Computed values

- KCaIBr2 in Cmcm: DD-RSH-CAM with spin-orbit coupling theoretical energy gap 6.2 eV
- ordered Cs₁.₅Li₀.₅S in P2₁/m, No. 11: HSE06 hybrid DFT theoretical energy gap 3.1 eV
- wurtzite BN: HSE06@PBE theoretical energy gap 6.6 eV; vs observed: BN (phase not stated): band gap = 6.0 eV
- KFe2AsS2 in Cmcm: r2SCAN meta-GGA theoretical energy gap 0.7 eV
- CaMg₂Sb₂ in P-3m1, No. 164, -1.5% biaxial strain in (0001), no Poisson relaxation: mBJ theoretical energy gap 1.3 eV
- trigonal Mg₃Sb₂: PBE0@PBE theoretical energy gap 1.2 eV; vs observed: band gap = 0.82 eV (hexagonal)
- AgHf₂IrTe₄ in Fd-3m, No. 227: HSE06 hybrid DFT theoretical energy gap 0.0 eV
- WMo in Cmmm: DFT (PBE) theoretical energy gap 0.0 eV
- Mg₂CoH₅ in I4mm, No. 107: DD-r2SCANH theoretical energy gap 1.2 eV; vs observed: Mg2CoH5 (P4/nmm): band gap = 2.0 eV (empty Mg p-states to valence band edge, X-ray absorption and emission)
- HfSnO₄ in P-4m2, No. 115: HSE06 hybrid DFT theoretical energy gap 3.5 eV
- SbOCl in Pnma: r2SCAN+D4 theoretical energy gap 3.4 eV
- TlBr in Fm-3m, No. 225, in the TlCl lattice: PBE0 theoretical energy gap 2.7 eV; vs observed: unstrained TlBr (CsCl type, Pm-3m): band gap = 2.68 eV (indirect)
- YOTeI in P4/nmm, No. 129: r2SCAN+rVV10 theoretical energy gap 0.0 eV
- K2PdH6 in Fm-3m: HSE06 hybrid DFT theoretical energy gap 4.4 eV
- MgI2O8 in P2: HSE06 hybrid DFT theoretical energy gap 3.1 eV
- HgAsO₃ in P-31m, No. 162: HSE06 hybrid DFT theoretical energy gap 2.5 eV
- InAlN2 in P3m1: r2SCAN0 theoretical energy gap 3.1 eV; vs observed: Al0.5In0.5N (alloy, wurtzite, P63mc): optical gap = 2.56 eV (film, sputtered on sapphire, degenerate n-type 10^20-10^21 cm-3, Burstein-Moss shifted)
- 2H-SnS₂ in P-3m1, No. 164: B3LYP theoretical energy gap 2.4 eV; vs observed: band gap = 2.2 eV (298 K, direct)
- hexagonal La₂O₃ in P-3m1, No. 164: GW (G₀W₀@PBE) theoretical energy gap 5.7 eV; vs observed: band gap = 5.5 eV
- TiTa₂NbGe₄ in I-4m2, No. 119: DFT (PBE) theoretical energy gap 0.0 eV
- Cs2LiAuI6 in I4/mmm: HSE06 hybrid DFT theoretical energy gap 1.2 eV
- PtAg in P-6m2, No. 187: DFT (PBEsol) theoretical energy gap 0.0 eV
- Ca₂ZnN₂ in I4/mmm, No. 139, +0.8% (001) biaxial strain: HSE06@PBE theoretical energy gap 1.9 eV; vs observed: unstrained Ca2ZnN2 (crystalline Ca2ZnN2, I4/mmm): band gap = 1.6 eV (powder)
- hexagonal-diamond Ge: r2SCAN meta-GGA (remark: doubtful: the gap is so narrow that the bands may be crossed or inverted) theoretical energy gap 0.1 eV
- TlAlMo2O8 in P-3m1: r2SCAN+rVV10 theoretical energy gap 4.2 eV
- ScGaAlN₃ in P3m1, No. 156: HSE06 hybrid DFT theoretical energy gap 2.6 eV
- antifluorite Li₂S, [111] axis strained by -3%, remaining dimensions unchanged: PBE0@PBE theoretical energy gap 4.9 eV
- Rb₂PdSe₂S₄ in P4₂/m, No. 84: HSE06 hybrid DFT theoretical energy gap 2.0 eV
- TlInO₂F₂ in Fdd2, No. 43: HSE06 hybrid DFT theoretical energy gap 1.9 eV
- ordered BeTe₀.₅S₀.₅ in P-4m2, No. 115: HSE06 hybrid DFT theoretical energy gap 2.4 eV
- LiSnF₃ in P4mm, No. 99: r2SCAN meta-GGA theoretical energy gap 3.2 eV
- BaZn₈S₉ in P-4m2, No. 115: HSE06 hybrid DFT theoretical energy gap 2.6 eV